{"formula": "TiRuWN3", "sg": "P-6", "xc": "AM05", "calculated Eg [eV]": 0.0}
{"formula": "Sc3MgRh4", "sg": "R-3m", "xc": "r²SCAN", "remark": "metallic, and in good metals electrons carry most of the heat", "Pugh's ductility index (B/G)": 2.24, "longitudinal elastic wave velocity (vl) [km s⁻¹]": 5.59, "transverse acoustic velocity [km s⁻¹]": 2.96, "mean sound velocity vm [km s⁻¹]": 3.31, "Debye temperature θD [K]": 390, "minimum lattice contribution to the thermal conductivity [W/m-K]": 1.0}
{"formula": "CeRh2B2C", "sg": "I4/mmm", "xc": "r²SCAN", "calculated Eg [eV]": 0.0, "experimental value": "band gap = 0 eV (a metal, no gap)"}
{"formula": "TiNiRuZn", "sg": "Pmmm", "xc": "r²SCAN", "bare conduction-electron plasma energy Ep [eV]": 2.82, "minimum unscreened plasma energy over polarizations [eV]": 2.45, "lowest bulk plasmon energy [eV]": 14.82, "opaque-surface solar absorptance α_sol [%]": 41, "light transmittance τv of a 10 nm layer [%]": 13, "hyperbolic bandwidth [eV]": 0.00}
{"formula": "Cu2HgSiSSe3", "sg": "Cm", "xc": "PET-OMAD-S (machine-learned potential)", "bulk modulus [GPa]": 69}
{"formula": "Sr3Ga2As4", "sg": "C2/c", "case": "-1.6% biaxial strain parallel to (100)", "xc": "PBEsol", "calculated Eg [eV]": 0.7}
{"formula": "YMg5Pt", "sg": "Cmcm", "xc": "r²SCAN", "bulk resistivity times mean free path along the axis where the product is largest [×10⁻¹⁶ Ω m²]": 30.0}
{"formula": "brownmillerite barium indate", "case": "point defect K_Ba", "xc": "HSE06", "remark": "further charges may be stable", "(0/-1) acceptor level above the valence band [eV]": 0.05, "(0/-1) acceptor level below the conduction band [eV]": 2.14}